compound & method & volume of the conventional unit cell \\
\hline
NH5PO3F (P-1, Z = 4, diffraction) & experiment & 401.2 Å³, or 9.12 Å³ per atom \\
NaBeAs (P63/mmc, Z = 2, diffraction) & experiment & 113.1 Å³, or 18.85 Å³ per atom \\
Nb3Bi (Pm-3n, 8 atoms per cell, powder) & experiment & 150.6 Å³, or 18.82 Å³ per atom \\
Y3Pt (Pnma, 16 atoms per cell, powder X-ray diffraction) & experiment & 439.2 Å³, or 27.45 Å³ per atom \\
ZrH5C5Br3 (P-1, 28 atoms per cell, 150 K, diffraction) & experiment & 409.3 Å³, or 14.62 Å³ per atom \\
Tb4PtGa12 (Im-3m, Z = 2) & experiment & 632.7 Å³, or 18.61 Å³ per atom \\
Zr3Sn (beta-W type, Pm-3n, 8 atoms per cell, Guinier X-ray diffraction) & experiment & 178.8 Å³, or 22.35 Å³ per atom \\
MnGeO3 (ilmenite, R-3, hexagonal axes, 30 atoms per cell) & experiment & 312.1 Å³, or 10.40 Å³ per atom \\
C7H6N4S (P-1, Z = 2, 100 K, diffraction) & experiment & 400.8 Å³, or 11.13 Å³ per atom \\
Bi4Ti3O12 (orthorhombic Aurivillius (m = 3), B2cb, Aea2, 76 atoms per cell, powder, 295 K, B2cb setting, XRPD) & experiment & 967.2 Å³, or 12.73 Å³ per atom \\
CrCl2 (Pnnm, Z = 2, diffraction) & experiment & 138 Å³, or 23.00 Å³ per atom \\
NdBe13 (NaZn13 type, Fm-3c, 112 atoms per cell) & experiment & 1111 Å³, or 9.92 Å³ per atom \\
Mn9Au31 (P4/m, 40 atoms per cell, diffraction) & experiment & 635 Å³, or 15.88 Å³ per atom \\
LiInCr4O8 (cubic breathing-pyrochlore spinel, F-43m, Z = 4, synchrotron powder XRD) & experiment & 593.5 Å³, or 10.60 Å³ per atom \\
Sn (α, Fd-3m, 8 atoms per cell) & experiment & 270.8 Å³, or 33.86 Å³ per atom \\
C7H3DyKO9 (P-1, Z = 2, 293 K, diffraction) & experiment & 496.2 Å³, or 11.81 Å³ per atom \\
Cu2Se (cubic F-43m, F-43m, 12 atoms per cell) & experiment & 199.2 Å³, or 16.60 Å³ per atom \\
K3P11 (Pbcn, 56 atoms per cell, diffraction) & experiment & 1503 Å³, or 26.83 Å³ per atom \\
LiAs (P21/c, Z = 8, diffraction) & experiment & 288.2 Å³, or 18.01 Å³ per atom \\
Eu2Cd2As3 (C2/m, 28 atoms per cell, 300 K, diffraction) & experiment & 721.4 Å³, or 25.76 Å³ per atom \\
Li3HTe (cubic antiperovskite, Pm-3m, 5 atoms per cell, 300 K, powder XRD) & experiment & 75.26 Å³, or 15.05 Å³ per atom \\
La2Ni7 (P63/mmc, Z = 4, diffraction) & experiment & 544.4 Å³, or 15.12 Å³ per atom \\
W2C (Pbcn, Z = 4, single crystal, single-crystal X-ray diffraction) & experiment & 147.1 Å³, or 12.26 Å³ per atom \\
C11H11ClS (P-1, 48 atoms per cell, 120 K, diffraction) & experiment & 477.7 Å³, or 9.95 Å³ per atom \\
Co3W3C (E9_3, Fd-3m, Z = 16) & experiment & 1335 Å³, or 11.92 Å³ per atom \\
PdCl2 (Pnnm, 6 atoms per cell, diffraction) & experiment & 140 Å³, or 23.33 Å³ per atom \\
CuBr (sphalerite, F-43m, Z = 4, 300 K) & experiment & 184.4 Å³, or 23.05 Å³ per atom \\
C7H2F3N2 (P-1, 28 atoms per cell, 100 K, diffraction) & experiment & 309.3 Å³, or 11.05 Å³ per atom \\
CsBr (Pm-3m, Z = 1, single crystal) & experiment & 78.79 Å³, or 39.39 Å³ per atom \\
Mg (hcp, P63/mmc, 2 atoms per cell) & experiment & 46.47 Å³, or 23.24 Å³ per atom \\
RbHfAgTe3 (P21/m, Z = 2, diffraction) & experiment & 378.1 Å³, or 31.51 Å³ per atom \\
OsAl2 (MoSi2 type, I4/mmm, Z = 2) & experiment & 83.01 Å³, or 13.83 Å³ per atom \\